Simulation summary

crystal & symmetry & case & functional & remark & result & observed \\
\hline
ZrTa2Mn3 & P4/mmm & - & r²SCAN & - & log moment slope with log volume 12.4; hydrostatic bulk modulus 209 GPa & - \\
Ni2PdO4 & Cmmm & - & GGA-PBEsol & not the ground state; doubtful: two programs disagree under PBEsol & energy of formation -0.5 eV/atom & - \\
amorphous Al$_{2}$O$_{3}$-HfO$_{2}$-SiO$_{2}$ (molar ratio 75.4:12.3:12.3) & - & - & r2SCAN+rVV10 & a learned potential made the glass & density 3.73 g/cm³ & - \\
C$_{8}$H$_{10}$FNO$_{4}$ & C2, monoclinic & - & r2SCAN+rVV10 & - & electron mass (along a) 1.8 m_e; electron mass (along b) 5.2 m_e & - \\
MgLu$_{3}$O & Pmmm, orthorhombic & - & SevenNet-l3i5 (machine-learned potential) & doubtful: it relaxed to a cell whose proportions differ from the given one's by over 8% & lowest optical phonon at the zone centre (negative if imaginary) 64.72 cm⁻¹ & - \\
CuFeAlO$_{4}$ & P2$_{1}$, monoclinic & - & r2SCAN+U & - & nearest neighbours (Fe–O) 1.84 Å; nearest neighbours (Al–O) 1.85 Å; nearest neighbours (Cu–O) 1.92 Å & - \\
Nb$_{8}$Al & Fmmm, orthorhombic & - & r²SCAN & - & calculated band gap 0.0 eV & - \\
Si$_{3}$N$_{4}$ & P6$_{3}$/m, hexagonal & migration of the Mn interstitial, β-phase, 2+ charge state, unpaired electrons: 5 & HSE & - & migration barrier (along [0 0 1]) 0.00 eV & - \\
matlockite-type BaHCl & - & - & r²SCAN & - & electron Frohlich coupling 2.50; electron polaron binding 118 meV; electron polaron mass 0.91 m_e; hole Frohlich coupling 5.54; mean longitudinal polar phonon 46 meV & - \\
interface of Bi0.5Y0.5LuO3 with SrZrO3, coherently strained to (001)-oriented Bi0.5Y0.5LuO3 & - & - & a dielectric-dependent hybrid with spin–orbit coupling & this method failed a lab check: barrier for electrons & electron barrier from the first layer into the second 0.442 eV & - \\
zinc-blende CdTe & F-43m & - & DFT-LDA & - & energy of formation -0.4 eV/atom & formation enthalpy = -92 kJ/mol (298 K) \\
MnCoPtGa & F-43m, cubic & - & r²SCAN & - & electrons per atom (filled shells, Mn 3d) 5.6; band centre from the Fermi level (filled shells, Mn 3d) -2.59 eV; electrons per atom (filled shells, Co 3d) 7.9; band centre from the Fermi level (filled shells, Co 3d) -1.88 eV; electrons per atom (filled shells, Pt 5d) 9.0; band centre from the Fermi level (filled shells, Pt 5d) -4.12 eV & - \\
MgZn$_{2}$SSe$_{2}$ & Immm, orthorhombic & - & PET-MAD-S 1.6 (machine-learned potential) & - & shear modulus (Hill average) 41.81 GPa; Young's modulus (Hill average) 106.2 GPa; Poisson's ratio (Hill average) 0.270; longitudinal speed of sound in a polycrystal 5.071 km/s; transverse speed of sound in a polycrystal 2.846 km/s; elastic Debye temperature 356.5 K & - \\
LuPt2Be & Cmcm & - & r²SCAN & - & nearest neighbours (Pt–Be) 2.21 Å; nearest neighbours (Lu–Pt) 2.92 Å & - \\
Sr$_{2}$Cu$_{2}$SeSF$_{2}$ & P4mm, tetragonal & - & HSE & - & calculated least direct gap 2.66 eV; calculated band gap with spin-orbit coupling 2.64 eV & - \\
Sc$_{4}$HfAl$_{2}$ & R-3m, rhombohedral & - & r²SCAN & - & nearest neighbours (Sc–Al) 2.81 Å; nearest neighbours (Sc–Hf) 2.98 Å & - \\
CuBeGaSe$_{3}$ & Cm, monoclinic & - & r2SCAN with spin–orbit coupling & The undoped crystal's own electrons and holes change the coefficient by 10 μV/K or more up to 10¹⁸ per cm³ at 900 K, and the second set's often at heavier doping and lower temperature too. Those values hang on the gap, and on giving electrons and holes the same relaxation time. r2SCAN usually makes a gap too narrow. HSE06 gives these bands a gap of 1.78 eV & undoped Seebeck coefficient with scattering by density of states (600 K) -819 μV/K; undoped Seebeck coefficient with scattering by density of states (900 K) -540 μV/K & - \\
ordered Sr$_{0.5}$Ca$_{0.5}$Cu$_{5}$ & Pmmm, orthorhombic & - & r²SCAN & - & reflectance (450 nm) 55 %; reflectance (550 nm) 63 %; reflectance (633 nm) 65 %; reflectance (650 nm) 68 % & - \\
Ta$_{2}$Cr$_{2}$C$_{3}$ & R-3m, rhombohedral & - & GGA-PBEsol & - & net moment 0.0 μB/atom & - \\
La$_{4}$Te$_{7}$ & P-42m, tetragonal & - & r2SCAN+rVV10 & - & volume 34 Å³/atom & - \\
L12 Pt$_{3}$Sn & - & +1% biaxial strain in the (111) plane & vdW-DF-C09 & - & volume 16 Å³/atom & unstrained Pt3Sn (Pm-3m): volume = 16.00 Å³/atom (diffraction) \\
C$_{11}$H$_{8}$ClN$_{3}$O & P-1, triclinic & - & r2SCAN+rVV10 & - & hole mass (at 9° from c) 2.1 m_e; hole mass (at 2° from b) 5.5 m_e; hole mass (at 2° from the normal to the bc plane) 32 m_e & - \\
Na$_{3}$LiP$_{2}$O$_{7}$ & C222$_{1}$, orthorhombic & - & r²SCAN & - & refractive indices for light polarised (along a) 1.523; refractive indices for light polarised (along b) 1.518; refractive indices for light polarised (along c) 1.527 & - \\
Li$_{3}$GdN$_{2}$ & Ia-3, cubic & (110) surface & r2SCAN+rVV10 & - & surface energy 1.3 J/m2 & - \\